DFT results

formula; space group; case; functional; remark; result; experiment
GaNiTa; F-43m, cubic; biaxially strained by +2% in the (001) plane, cell otherwise fixed; B1WC; -; calculated band gap 0.66 eV; -
IrN2Sr2; I4/mmm, tetragonal; -; DFT-r2SCAN; -; "interband ε2 (3 eV) 10; interband ε2 (5 eV) 3.2"; -
α-GeSe; Pnma; -; HSE06 + spin-orbit coupling; -; undoped conductivity over relaxation time (900 K) 0.0042 ×10¹⁸ per Ω m s; -
CaCu2F9; P321; -; DFT-r2SCAN; -; "mean phonon frequency (Ca) 204 cm-1; mean phonon frequency (Cu) 294 cm-1; mean phonon frequency (F) 279 cm-1"; -
Rh2CoSn; I4/mmm; -; DFT-r2SCAN; -; "resistivity times mean free path along worst axis 26.4 ×10⁻¹⁶ Ω m²; spin polarisation of current 73 %"; -
La3NOS2; C2/m, monoclinic; H at an interstitial site, under the most favorable growth conditions for the defect; r²SCAN with HSE06 band edges; -; formation energy with Fermi level in mid gap 0.03 eV; -
ordered Mg0.5Zn0.5O; P3m1, trigonal; -; DFT-r2SCAN; -; "hole mass (in the ab plane) 4.1 m_e; hole mass (along c) 2.8 m_e"; -
BiO6OsTc; P-31c, trigonal; -; DFT-r2SCAN; -; bulk modulus 148 GPa; -
HfO6TaV; P42nm, tetragonal; -; r²SCAN+U and HSE06; -; static permittivity 34.2; -
Fe3Mn2; P4/mmm, tetragonal; -; DFT-r2SCAN; -; density 7.20 g/cm³; -
C2FeHo; Amm2, orthorhombic; -; DFT-r2SCAN; -; "shear modulus 97 GPa; Young's modulus 242 GPa"; -
Cu2InAlSeS3; P1; holes; HSE06 + spin-orbit coupling; -; "Seebeck coefficient at 300 K (doping 1e+18 per cm³) 558 μV/K; Seebeck coefficient at 300 K (doping 1e+19 per cm³) 364 μV/K; Seebeck coefficient at 300 K (doping 1e+20 per cm³) 198 μV/K; Seebeck coefficient at 300 K (doping 1e+21 per cm³) 87 μV/K"; -
HfYZn2; P4/mmm, tetragonal; -; DFT-r2SCAN; -; calculated band gap with spin-orbit coupling 0.00 eV; -
ZnSnSbAs; Cc; holes; HSE06 + spin-orbit coupling; -; "Seebeck coefficient at 300 K (doping 1e+18 per cm³) 322 μV/K; Seebeck coefficient at 300 K (doping 1e+19 per cm³) 156 μV/K; Seebeck coefficient at 300 K (doping 1e+20 per cm³) 69 μV/K"; -
BeTe4Zn3; P-4m2, tetragonal; -; DFT-r2SCAN; -; "lowest optical phonon at the zone centre (negative if imaginary) 51.42 cm⁻¹; mean lattice thermal conductivity at 300 K 14.37 W/(m K); lattice thermal conductivity across the c axis at 300 K 15.27 W/(m K); lattice thermal conductivity along the c axis at 300 K 12.56 W/(m K); mean lattice thermal conductivity at 300 K with a single isotope of each element 15.04 W/(m K)"; -
alpha-Al2O3; -; complex of O-site Cl and Al-site Zr; DFT-r2SCAN; -; "binding energy (positive if they attract) (Cl_O(+1) + Zr_Al(+1) → Cl_O–Zr_Al(+2)) -0.32 eV; binding energy (positive if they attract) (Cl_O(+1) + Zr_Al(0) → Cl_O–Zr_Al(+1)) 0.37 eV; binding energy (positive if they attract) (Cl_O(+1) + Zr_Al(-1) → Cl_O–Zr_Al(0)) 1.10 eV"; -
CoCu2Pt3; Pmm2, orthorhombic; -; DFT-PBEsol; -; "density of states within about 0.4 eV of the Fermi level 1.030 states/eV per atom; spin polarisation near the Fermi level -33.94 %; largest spin moment on one atom 1.811 μB"; -
CuY3Zn2; P4/mmm, tetragonal; -; DFT-r2SCAN; -; calculated band gap 0.00 eV; -
HfNiZr; Fddd, orthorhombic; -; DFT-r2SCAN; -; "unscreened plasma energy of free electrons 2.61 eV; least unscreened plasma energy over polarisations 2.51 eV; lowest plasmon 16.51 eV; plasmonic quality −ε1/ε2 at 633 nm 0.26; sunlight absorbed by an opaque piece 35 %; daylight through a 10 nm film 20 %"; -
Bi2SrZn; I4/mmm, tetragonal; free holes; HSE06 + spin-orbit coupling; -; "Seebeck coefficient at 600 K (doping 1e+18 per cm³) -32 μV/K; Seebeck coefficient at 600 K (doping 1e+19 per cm³) -30 μV/K; Seebeck coefficient at 600 K (doping 1e+20 per cm³) -11 μV/K; Seebeck coefficient at 600 K (doping 1e+21 per cm³) 47 μV/K"; -
C15H16AlN3O; P-1, triclinic; -; r²SCAN+rVV10; -; volume 9.1 Å³/atom; -
YScPt2Ga4; Amm2; (102) surface, ending in half a plane of Sc over Y; DFT-r2SCAN; -; work function 3.04 eV; -
antifluorite Br6K2Os; -; Br-site S, 16.7% S substitution; DFT-HSE06; doubtful: a missing or small moment may come from starting with too little spin, or none; "net spin moment of the cell 1.002 μB; largest spin moment on one atom 0.501 μB"; -
Mn2RuRh9; P4/mmm; -; DFT-r2SCAN; -; volume 13.7 Å³/atom; -
CrB-type SiSr; Cmcm, orthorhombic; -; DFT-r2SCAN; -; volume 27.7 Å³/atom; volume = 27.64 Å³/atom (diffraction)
Na1.5Li1.5InF6 garnet; -; at T = 300 K; DFT-r2SCAN; -; "cubic forces at classical thermal displacements percent of harmonic 25; four phonon percent of heat carrying phonons scattering 14; tunnelling percent of conductivity 60"; -
wolframite-type O4ScTa; -; uniaxial [010] strain of +2.4%; PET-MAD-S 1.6 (machine-learned potential); -; volume 11.7 Å³/atom; -
Sm3NiGaS7; P63; -; DFT-r2SCAN; -; "rms displacement along one axis at 298 K (Sm) 0.091 Å; rms displacement along one axis at 298 K (Ni) 0.093 Å; rms displacement along one axis at 298 K (Ga) 0.089 Å; rms displacement along one axis at 298 K (S) 0.091 Å"; -
CuN2O6; R-3, rhombohedral; (11-20) surface plane; r²SCAN+U+rVV10; may be polar; surface energy 0.43 J/m2; -
As2MnO7Rb; P-1, triclinic; -; r²SCAN+U; -; "electron density of states mass 2.8 m_e; effective density of conduction states at 300 K 1.2e+20 per cm³; distance to the next conduction band of its spin 1.98 eV; hole mass 6.5 m_e; hole density of states mass 7.1 m_e; effective density of valence states at 300 K 4.7e+20 per cm³"; -
Be4CdSSe4; I-4m2, tetragonal; -; DFT-r2SCAN; -; "lowest optical phonon at the zone centre (negative if imaginary) 49.89 cm⁻¹; mean electronic relative permittivity 5.737; long-wavelength refractive index (mean over directions) 2.395; birefringence (extraordinary less ordinary index) 0.051"; -
Hf2S6Te; C2/m, monoclinic; electron transport; r²SCAN + spin-orbit coupling; -; "highest power factor over relaxation time (300 K) 8.1 ×10¹⁰ W/(m K² s); highest power factor over relaxation time (600 K) 18 ×10¹⁰ W/(m K² s); highest power factor over relaxation time (900 K) 34 ×10¹⁰ W/(m K² s)"; -